| crystal | symmetry | system | method | remark | result | observed |
|---|---|---|---|---|---|---|
| Al$_3$Cu$_2$NiTiHf$_2$ | Amm2 | - | r2SCAN | - | electrons per atom (filled shells, Hf 5d) 3.2; band centre from the Fermi level (filled shells, Hf 5d) -2.23 eV; electrons per atom (filled shells, Ti 3d) 2.8; band centre from the Fermi level (filled shells, Ti 3d) -1.53 eV; electrons per atom (filled shells, Ni 3d) 8.8; band centre from the Fermi level (filled shells, Ni 3d) -2.53 eV | - |
| Sn$_6$Ru$_4$Y(101) slab | I$\bar{4}$2m | Ru-terminated, with Sn beneath | r2SCAN | - | work function 4.48 eV | - |
| RhCdKF$_6$ | Imma | - | r2SCAN | - | electron effective mass 2.10 m_e | - |
| Mg$_3$S$_2$Se | Cc | - | LDA | - | calculated band gap 2.80 eV | - |
| CaGa$_2$S$_4$ (calcium thiogallate) | R$\bar{3}$m | - | ensemble Monte Carlo (on r2SCAN's valleys corrected by HSE06) | - | fall of the electrons' velocity between the field of its maximum and twice that field 29 %; maximum drift velocity of electrons 1.812 10⁷ cm/s; field at which electrons reach 90% of their maximum velocity 81 kV/cm; electron mobility along the field by Monte Carlo 290 cm²/(V s); field at the electrons' peak velocity 110 kV/cm; mean energy of electrons at 100 kV/cm 0.240 eV | - |
| HfTeHI | R3m | two-dimensional (2D) nanosheet, 1 layer thick | LDA | - | cleavage energy 0.24 J/m2 | - |
| CeHPo | P$\bar{6}$m2 | - | r2SCAN shifted to the HSE06 gap | - | refractive index at long wavelengths 2.80; electronic permittivity 7.83; refractive index at 589 nm 3.05; birefringence at long wavelengths 0.163; birefringence at 589 nm 0.199; onset of direct absorption at 1 per μm 2.37 eV | - |
| CuCd2GaTe4 | I-42m | - | at 0 K, r2SCAN+rVV10 | - | largest clamped Pockels coefficient r 6.71 pm/V; largest clamped n³r 195.0 pm/V; clamped n³r over the permittivity along the field in the best direction 16.17 pm/V | - |
| Cu$_2$Ag$_2$Li | Cmcm | - | r2SCAN+SOC | - | calculated band gap 0.00 eV | - |
| TiO(SO4) | C2/c | electrons | r2SCAN with spin–orbit coupling | - | Seebeck coefficient at 300 K (doping 1e+18 per cm³) -746 μV/K; Seebeck coefficient at 300 K (doping 1e+19 per cm³) -548 μV/K; Seebeck coefficient at 300 K (doping 1e+20 per cm³) -350 μV/K; Seebeck coefficient at 300 K (doping 1e+21 per cm³) -152 μV/K | - |
| Sc$_2$Co$_2$Ca$_5$O$_{12}$ | C2 | - | r2SCAN+U and HSE06 | - | strongest infrared line 366 cm-1; strongest infrared line's intensity 3122 km/mol; total infrared intensity 15719 km/mol; highest polar longitudinal frequency 690 cm-1 | - |
| Ti$_3$GeO$_8$ | C222 | native O interstitial, defect formation energy minimized over growth conditions | r2SCAN with HSE06 band edges | - | formation energy with Fermi level at valence band top (charge +3) -0.27 eV; formation energy with Fermi level at valence band top (charge +2) 0.41 eV; formation energy with Fermi level at valence band top (charge +1) 1.82 eV; formation energy with Fermi level at valence band top (charge 0) 2.78 eV; formation energy with Fermi level at valence band top (charge -1) 5.80 eV | - |
| RuNi$_2$Cr | Pmmn | - | r2SCAN | - | field gradient Vzz (Cr) -0.36 ×10²¹ V/m²; field gradient's asymmetry (Cr) 0.45; quadrupole coupling size (Cr) 1.32 MHz; highest NQR line (Cr) 0.681 MHz; field gradient Vzz (Ni) 1.13 ×10²¹ V/m²; field gradient's asymmetry (Ni) 0.29 | - |
| Ca$_2$V$_2$O$_7$ (calcium pyrovanadate) | P$\bar{1}$ | [010] axis strained uniaxially by +1.5% | HSE06 | - | calculated band gap 4.54 eV | unstrained Ca2V2O7 (P-1): band gap 2.67 eV (powder, UV-visible absorption edge) |
| MnSrNaH$_6$ | F$\bar{4}$3m | - | HSE06 | - | calculated band gap 2.71 eV | - |
| La3ScIn12 | P4/mmm | - | r2SCAN | - | colour CIELAB (L*) 88; colour CIELAB (a*) -1; colour CIELAB (b*) 4; colour CIELAB (C*) 5 | - |
| Ag3CrO6 | Cmc21 | - | r2SCAN | - | log moment slope with log volume 0.02; hydrostatic bulk modulus 49.3 GPa | - |
| MgTiO$_3$ (magnesium titanate) | I4/mcm | - | r2SCAN | - | electron effective mass 0.87 m_e | - |
| AlAs$_{0.923}$N$_{0.077}$ | F$\bar{4}$3m | configurationally random alloy | HSE06 | - | calculated band gap 1.89 eV | - |
| K2As2Se3S | P1 | - | r2SCAN+rVV10 | - | mean Bader basin volume (K) 21.8 Å³; mean Bader basin volume (As) 24.2 Å³; mean Bader basin volume (Se) 36.9 Å³; mean Bader basin volume (S) 34.7 Å³ | - |
| IrO$_2$ (iridium oxide) | P$\bar{3}$m1 | - | r2SCAN | - | volume 12.1 Å³/atom | IrO2 (P42/mnm): volume 10.68 Å³/atom (diffraction) |
| Ta$_6$TiHfSi$_4$ | Amm2 | - | PBEsol | - | longitudinal speed of sound in a polycrystal 5.508 km/s; transverse speed of sound in a polycrystal 3.193 km/s; elastic Debye temperature 419.0 K | - |
| C$_{10}$H$_{22}$O$_2$Sn | P$\bar{1}$ | - | HSE06 | - | calculated least direct gap 4.41 eV; calculated band gap with spin-orbit coupling 4.39 eV; calculated least direct gap with spin-orbit coupling 4.39 eV | - |
| MnPd2Au3Ni6 | Pmm2 | - | r2SCAN | - | magnetic moment 0.69 μB/atom | - |
| RhHf$_2$ | I4/mcm | - | LDA | - | density of states within about 0.2 eV of the Fermi level 1.220 states/eV per atom | - |
| Sr4Bi2O | P21/m | - | r2SCAN+rVV10 and r2SCAN | - | electron Frohlich coupling 0.573; electron polaron binding 9.3 meV; electron polaron mass 0.12 m_e; hole Frohlich coupling 1.18; hole polaron binding 19 meV; mean longitudinal polar phonon 16 meV | - |
| chalcopyrite magnesium silicon arsenide | I$\bar{4}$2d | P substitutional on Si, defect formation energy minimized over growth conditions | r2SCAN with HSE06 band edges | further charges may be stable | formation energy with Fermi level in mid gap 1.16 eV | - |
| FeCoSi2 | P21 | - | PBEsol, Reuss's bound at 300 K | - | Reuss bulk modulus at 300 K by PBEsol 223.4 GPa | - |
| VMgBiO$_5$ | P2$_1$/c | calculated at 600 K | r2SCAN | - | cubic forces at classical thermal displacements percent of harmonic 20; four phonon percent of heat carrying phonons scattering 13; tunnelling percent of conductivity 35 | - |
| Sc$_3$O$_2$N | Immm | - | anisotropic Eliashberg theory in r2SCAN | - | superconducting temperature by anisotropic Eliashberg theory in r2SCAN 1.3 K | - |
| RbKVSeS2 | C2/m | - | r2SCAN+rVV10 shifted to the HSE06 gap | - | refractive index at long wavelengths 2.14; electronic permittivity 4.59; refractive index at 589 nm 2.37; birefringence at long wavelengths 0.316; birefringence at 589 nm 0.529; onset of direct absorption at 1 per μm 2.15 eV | - |
| NpBa$_2$O$_5$ | C2/c | - | r2SCAN | - | formation energy -3.25 eV/atom | - |